DFT results

When CsCl-type nickel monoaluminide is calculated with GGA-PBEsol, the elastic constant C44 is 128.6 GPa, the ν_H is 0.302, the isotropic aggregate V_P is 6.790 km/s, the transverse sound velocity v_t of the polycrystalline aggregate is 3.619 km/s and the θ_D from the mean sound velocity is 529.9 K. Experimentally, NiAl (Pm-3m) has a C44 of 112 GPa (B2, single crystal, 298 K) and a Poisson's ratio of 0.313 (298 K). We ran GGA-PBE on LaHBr₂ (P6₃/mmc) and found that its volume per atom is 29.3 Å³ per atom. When high-pressure δ-vanadium pentoxide is calculated with r2SCAN+U, the magnetic moment per atom is 0.00 Bohr magnetons per atom. When BaCd₂ZnSe₄ (I4̄2m) is calculated with HSE06, the theoretical minimum direct energy gap is 0.77 eV. We ran r²SCAN on MnAgAu (Pnma) and found that its density is 11.93 g/cm³, its ΔE vs. competing phases is 62 meV per atom, its energy of cohesion is 3.34 eV atom⁻¹ and its electronic density of states at the Fermi level N(E_F) is 0.34 per eV per atom. We ran HSE06+D3 on NaSnF3 (P63mc) and found that its theoretical minimum direct energy gap is 5.53 eV, its density is 3.79 g/cm³ and its ΔE vs. competing phases is 42 meV per atom. When Li₂Tl₂HfSe₄ (P4₂/nnm) is calculated with r2SCAN+rVV10, the formation energy from the elements is -1.05 eV atom⁻¹. When Mg2Au2Ga (P-3m1) is calculated with r²SCAN, the magnetic moment per atom is 0.00 Bohr magnetons per atom. We ran GGA-PBEsol on Pt₂InAs (P6̄m2) and found that its phonon-limited electrical resistivity at 300 K in the lowest-resistivity direction is 14.64 μΩ·cm, its electrical resistivity anisotropy ratio (max/min) is 2.86, its Ziman resistivity ρ_e-ph at T = 77 K is 3.99 μΩ·cm, its temperature coefficient of resistivity (TCR) due to electron-phonon scattering at 300 K is 0.34 % per K, its Drude transport lifetime τ_tr at T = 300 K is 7.4 fs and its plasma frequency (PBEsol) is 5.93 eV. We ran r2SCAN on GaAs, doped with 10^18.1 cm⁻³ Mg, grown at 800 °C with anion share 0.4 and 10^−4 bar of hydrogen, annealed at 600 °C (remark: an upper limit) and found that its compensating charge density (log10 of the value in cm⁻³) is 12. When YGaN₂ (P4̄m2) ((001) biaxial strain, ε = -1%) is calculated with r²SCAN, the electron effective mass m* is 0.24 mₑ. We ran MS2 on AlB₂N₃ (I4̄m2) ((001) biaxial strain, ε = +1.6%) and found that its volume per atom is 7.4 Å³ per atom. When Hf2SbO6 (P-1) is calculated with HSE06, the theoretical E_gap is 2.92 eV. When rock-salt scandium arsenide ((001) biaxial strain, ε = +1.2%) is calculated with r²SCAN, the softest optical mode frequency at q = 0 (negative if unstable) is 216.1 cm-1, the phonon resistivity ρ_ph perpendicular to c at T = 300 K is 20.26 μΩ·cm, the ρ_ph(300 K) along c is 18.32 μΩ·cm, the electron-phonon coupling strength λ is 0.102 and the electronic MFP λ_e (T = 300 K) is 29.58 nm. Measurements on unstrained ScAs (Fm-3m) find a resistivity of 219 μΩ cm (powder, 300 K, four-lead). We ran GGA-PBEsol on CsCu₂S₂ (I4/mmm) and found that its resistivity of a square wire of width 8 nm at 300 K is 51.7 μΩ·cm. When Eu₇O₇Br₄ (R3m) is calculated with GGA-PBE, the density is 6.45 g/cm³, the ΔE vs. competing phases is 47 meV per atom, the energy of cohesion is 4.96 eV atom⁻¹ and the electronic density of states at the Fermi level N(E_F) is 2.52 per eV per atom. When AlSb (F-43m) is calculated with PBE+D3, the theoretical E_g (direct) is 1.389 eV. Experimentally, it has a smallest direct gap of 2.3 eV (300 K). We ran the learned potential PET-MAD, at its own relaxed structure and not DFT's on La₂Rh₃Zn (R3̄m) and found that its equilibrium volume predicted by a machine-learned interatomic potential is 18.91 Å³ per atom, its MLIP formation energy (MLIP-relaxed structures) is -0.744 eV atom⁻¹ and its ΔE_MLIP vs. competing phases (all phases MLIP-relaxed) is -20 meV per atom. We ran MACE-MPA-0 (machine-learned potential) on W₃Ni (Pm3̄m) and found that its bulk modulus K is 286 GPa. When D022 niobium trialuminide (at 15 GPa) is calculated with GGA-PBEsol, the free-carrier plasma energy averaged over all directions is 1.766 eV, the in-plane Drude plasma frequency is 1.730 eV, the unscreened plasma frequency along c is 1.837 eV, the ⟨ρλ⟩ (orientational average) is 80.68 10⁻¹⁶ Ω m² and the ρλ perpendicular to the c-axis is 80.43 10⁻¹⁶ Ω m². We ran GGA-PBEsol on rock-salt strontium sulfide ((001) biaxial strain, ε = -1.5%) and found that its volume per atom is 25.9 Å³ per atom. Measurements on unstrained SrS (Fm-3m) find a volume of 27.14 Å³/atom (diffraction). When scheelite SrWO4 (I41/a) is calculated with GGA-PBEsol, the elastic constant C33 is 104.5 GPa, the elastic constant C44 is 31.27 GPa, the ν_H is 0.306, the isotropic aggregate V_P is 4.223 km/s, the transverse sound velocity v_t of the polycrystalline aggregate is 2.233 km/s and the θ_D from the mean sound velocity is 304.9 K. When antifluorite Rb2S (Fm-3m) (at 8 GPa) is calculated with revPBE+D3(BJ), the theoretical E_g (direct) is 3.420 eV. We ran r²SCAN on LuCuMgS3 (Cmcm) and found that its density is 5.58 g/cm³, its ΔE vs. competing phases is 96 meV per atom and its energy of cohesion is 4.63 eV atom⁻¹. We ran r²SCAN on ScSBr (P4₂/mmc) and found that its density is 3.43 g/cm³, its ΔE vs. competing phases is 16 meV per atom and its energy of cohesion is 4.86 eV atom⁻¹. We ran GGA-PBEsol on zinc-blende ZnSe (F-43m) and found that its Tr(κ_L)/3 at 300 K is 20.24 W m-1 K-1 and its mean κ_lat of the monoisotopic crystal at T = 300 K is 21.32 W m-1 K-1. Experimentally, it has a thermal conductivity of 18 W/(m K) (polycrystal, CVD). We ran a test of r2SCAN's magnetic order (no splitting calculated) on Na₂TcF₆ (P4₂/mnm) and found that its average altermagnetic spin splitting (HSE06) is 0.000 eV. When Y₃Sc₂Al₅B₂₀ (C2/m) is calculated with r²SCAN, the bulk modulus K is 186 GPa. We ran GGA-PBEsol on LiCu₂Al (Fm3̄m) and found that its elastic constant C44 is 86.55 GPa and its ν_H is 0.292. When ordered Si₀.₅Ge₀.₂₅Sn₀.₂₅ (Pmm2) is calculated with GFN1-xTB (tight binding), the softest optical mode frequency at q = 0 (negative if unstable) is 57.09 cm-1. When BaAg₂SnS₄ (I4̄2m) is calculated with HSE06, the theoretical E_gap is 1.30 eV. Measurements on BaAg2SnS4 (I222) find a band gap of 1.77 eV (powder, UV-Vis-NIR diffuse reflectance). When AlB2-type hafnium diboride (at 2.5 GPa) is calculated with r²SCAN, the volume per atom is 9.8 Å³ per atom. As measured, HfB2 (P6/mmm) at ambient pressure has a volume of 9.90 Å³/atom (diffraction).